DFT results

We ran r2SCAN on orthorhombic AsCdNa [Pnma] and found that its magnetic moment is 0.00 μ_B/atom.
When Cs4AsI [P4/mmm] is calculated with r2SCAN+rVV10, the magnetic moment is 0.00 μ_B/atom.
We ran PBEsol on antiperovskite Ca3PbO [Pm-3m] and found that its magnetic moment is 0.00 μ_B/atom.
When orthorhombic ordered K2Mg0.5Zn0.5O2 [Pbam] is calculated with r2SCAN, the magnetic moment is 0.00 μ_B/atom.
We ran r2SCAN on orthorhombic HInS2 [Pmn2_1] and found that its magnetic moment is 0.00 μ_B/atom.
When C14 Be2Fe is calculated with r2SCAN, the magnetic moment is 0.71 μ_B/atom. In the lab, it shows a saturation moment per atom of 0.65 μB (magnetization).
When hexagonal B4MnV [P6/mmm] is calculated with r2SCAN, the magnetic moment is 0.36 μ_B/atom.
When PdTeCl [Pmmn] is calculated with HSEsol, the magnetic moment is 0.00 μ_B/atom.
We ran r2SCAN+rVV10 on RbCaAs [Pnma] and found that its magnetic moment is 0.00 μ_B/atom.
When Na2Cu8Se5 [P3m1] is calculated with HSE06, the magnetic moment is 0.00 μ_B/atom.
We ran r2SCAN+rVV10 on triclinic NiSO3·5H2O [P1] (remark: the magnetic order is undecided) and found that its magnetic moment is 0.10 μ_B/atom.
We ran r2SCAN+rVV10 on rhombohedral GdNaSe2 [R-3m] and found that its magnetic moment is 0.00 μ_B/atom.
We ran HSE06 on monoclinic ordered Ca3GeSe1.5S2.5 [Cm] and found that its magnetic moment is 0.00 μ_B/atom.
When LiPtCu [P3m1] is calculated with PBE, the magnetic moment is 0.00 μ_B/atom.
When hexagonal Be4HfZn [P-6m2] is calculated with PBE, the magnetic moment is 0.00 μ_B/atom.
When orthorhombic BaSi6 [Cmcm] is calculated with r2SCAN, the magnetic moment is 0.00 μ_B/atom.
We ran r2SCAN on TiAl2 [Fd-3m] and found that its magnetic moment is 0.00 μ_B/atom.
When tetragonal La2Ta17 [I4/mmm] is calculated with r2SCAN, the magnetic moment is 0.03 μ_B/atom.
We ran PBE on tetragonal Mg2MnNaO4 [P4/mbm] and found that its magnetic moment is 0.50 μ_B/atom.
We ran r2SCAN on hexagonal iridium monoboride [P-6m2] and found that its magnetic moment is 0.00 μ_B/atom.
When tetragonal BaCdLi7 [P4/mmm] is calculated with r2SCAN+rVV10, the magnetic moment is 0.00 μ_B/atom.
We ran r2SCAN on hexagonal BaSiZn [P6_3/mmc] and found that its magnetic moment is 0.00 μ_B/atom.
When Ti2VFeAs2 [Immm] is calculated with r2SCAN, the magnetic moment is 0.00 μ_B/atom.
When MnB2S4 [I-4] is calculated with r2SCAN, the magnetic moment is 0.00 μ_B/atom.
When orthorhombic neodymium tribromide [Cmcm] is calculated with r2SCAN+rVV10 (remark: 4f moments left out), the magnetic moment is 0.00 μ_B/atom.
We ran PBE on cubic Fe2Zn [Fd-3m] and found that its magnetic moment is 1.28 μ_B/atom.
We ran optB86b-vdW on rhombohedral AsRh4Te7 [R3] and found that its magnetic moment is 0.00 μ_B/atom.
When monoclinic SeTe2Zr [P2_1/m] is calculated with r2SCAN+rVV10, the magnetic moment is 0.00 μ_B/atom.
When rhombohedral cobalt(IV) oxide [R-3m] is calculated with r2SCAN+U+rVV10, the magnetic moment is 0.00 μ_B/atom.
When Na3YBr6 [Fddd] is calculated with r2SCAN+rVV10, the magnetic moment is 0.00 μ_B/atom.
When rhombohedral Bi2Ga2Sn [R3m] is calculated with r2SCAN, the magnetic moment is 0.00 μ_B/atom.
We ran r2SCAN+U on monoclinic F5OTcV [P2/c] and found that its magnetic moment is 0.00 μ_B/atom.